DFT results

When MgLa₂SnO₆ (space group R-3) (under uniaxial strain of +2.4% in the [0001] direction, other dimensions fixed) is calculated with HISS, the lowest optical phonon at the zone centre (negative if imaginary) is -56.53 cm⁻¹.

We ran DFT-r2SCAN on Sr2Cu3AlGe4 (space group P-4m2) and found that its phonon energy below which half of the resistivity at 77 K lies is 12 meV.

We ran DFT-r2SCAN on CaPd2F8 (space group C2/m) and found that its elastic constant (C11) is 87.2 GPa, its elastic constant (C12) is 26.4 GPa, its elastic constant (C13) is 23.5 GPa, its elastic constant (C22) is 119 GPa, its elastic constant (C23) is 28.8 GPa and its elastic constant (C33) is 104 GPa.

When Li₂SnP₂O₇ (space group P-1) is calculated with DFT-r2SCAN, the mean Bader charge (Li) is 0.91 e, the mean Bader charge (Sn) is 1.53 e, the mean Bader charge (P) is 3.86 e and the mean Bader charge (O) is -1.58 e.

We ran DFT-r2SCAN on Sr₂CdZnO₂Te₂ (space group P3m1) and found that its elastic Debye temperature is 242.7 K.

When VMnGa (space group P6₃/mmc) is calculated with DFT-r2SCAN, the quadrupole coupling size (Mn) is 27.2 MHz, the highest NQR line (Mn) is 8.16 MHz, the field gradient Vzz (Ga) is 5.68 ×10²¹ V/m², the field gradient's asymmetry (Ga) is 0.00, the quadrupole coupling size (Ga) is 23.5 MHz and the highest NQR line (Ga) is 11.7 MHz.

When Pd₃Cd (space group Pm-3m) is calculated with vdW-DF3-opt1, the lowest optical phonon at the zone centre (negative if imaginary) is 142.0 cm⁻¹.

When CaPd₂F₁₁ (space group I4/mcm) is calculated with DFT-r2SCAN, the field gradient Vzz (Ca) is 1.20 ×10²¹ V/m², the field gradient's asymmetry (Ca) is 0.00, the quadrupole coupling size (Ca) is 1.19 MHz and the highest NQR line (Ca) is 0.255 MHz.

When AgMn(SO₄)₂ (space group C2/m) is calculated with r²SCAN+U, the hole mass (at 12° from [10−1]) is 2.0 m_e, the hole mass (along b) is 5.2 m_e and the hole mass (at 7° from [101]) is 12 m_e.

We ran DFT-r2SCAN on Ca2Pd7Al12 (space group P-6) and found that its colour CIELAB (L*) is 79, its colour CIELAB (a*) is 2, its colour CIELAB (b*) is 6 and its colour CIELAB (C*) is 6.

We ran DFT-r2SCAN on Sc2MgPd4Zn (space group R-3m) (remark: metallic, and in good metals electrons carry most of the heat) and found that its bulk over shear modulus is 4.60, its longitudinal sound speed is 4.51 km/s, its transverse sound speed is 1.85 km/s, its mean sound speed is 2.10 km/s, its Debye temperature is 246 K and its minimum lattice thermal conductivity is 0.71 W/(m K).

We ran DFT-r2SCAN on Mg₂As₂O₇ (space group P2₁/c) and found that its volume is 12.1 Å³/atom. Experimentally, Mg2As2O7 (C2/m) has a volume of 11.77 Å³/atom (diffraction).

We ran DFT-r2SCAN on HfNbNiSi2 (space group C2/m) and found that its elastic constant (C44) is 126 GPa, its elastic constant (C55) is 113 GPa, its elastic constant (C66) is 125 GPa, its elastic constant (C15) is 2.3 GPa, its elastic constant (C25) is 0.8 GPa and its elastic constant (C35) is -1.2 GPa.

We ran DFT-r2SCAN on La₂RhIrGa₄ (space group Amm2) and found that its reflectance (450 nm) is 49 %, its reflectance (550 nm) is 53 %, its reflectance (633 nm) is 55 % and its reflectance (650 nm) is 55 %.

When CuFeS₂ (space group I-42d) is calculated with rev-vdW-DF2, the spin moment of Fe is 2.85 μB. In experiments on it, the ordered moment is 3.9 μB (chalcopyrite, for Fe).

When RbCuNpSe₃ (space group Cmcm) is calculated with r²SCAN+rVV10, the formation energy is -1.37 eV/atom.

When La₆MgIn₅ (space group Cmmm) is calculated with DFT-r2SCAN, the mean Bader basin volume (La) is 27.1 Å³, the mean Bader basin volume (Mg) is 24.0 Å³ and the mean Bader basin volume (In) is 37.3 Å³.

We ran DFT-r2SCAN on interstitial H next to interstitial O in diamond cubic Si (space group Fd-3m) and found that its binding energy (positive if they attract) (H_i(+1) + O_i(0) → H_i–O_i(+1)) is 0.32 eV and its binding energy (positive if they attract) (H_i(-1) + O_i(0) → H_i–O_i(-1)) is 0.48 eV.

When SbPS4 (space group C2221) is calculated with r²SCAN+rVV10, the electron density of states mass is 1.0 m_e, the effective density of conduction states at 300 K is 2.6e+19 per cm³, the distance to the next conduction band is 0.00 eV, the hole mass is 1.2 m_e, the hole density of states mass is 1.8 m_e and the effective density of valence states at 300 K is 6.2e+19 per cm³.

We ran DFT-r2SCAN on TlPaWO₆ (space group Imma) and found that its volume is 17.7 Å³/atom.

When hole transport in yavapaiite-type BaGe(PO₄)₂ (space group C2/m) is calculated with HSE06 + SOC, the Seebeck coefficient at 600 K (doping 1e+18 per cm³) is 753 μV/K, the Seebeck coefficient at 600 K (doping 1e+19 per cm³) is 555 μV/K, the Seebeck coefficient at 600 K (doping 1e+20 per cm³) is 357 μV/K and the Seebeck coefficient at 600 K (doping 1e+21 per cm³) is 162 μV/K.

When K₂GePoO₆ (space group R3) is calculated with DFT-r2SCAN, the formation energy is -1.45 eV/atom.

When HfSiTe (space group P4/nmm) is calculated with r²SCAN+rVV10, the shear modulus is 43 GPa and the Young's modulus is 102 GPa.

When Cu₃AsSe₄ (space group P-43m) is calculated with BEEF-vdW, the volume is 22.8 Å³/atom.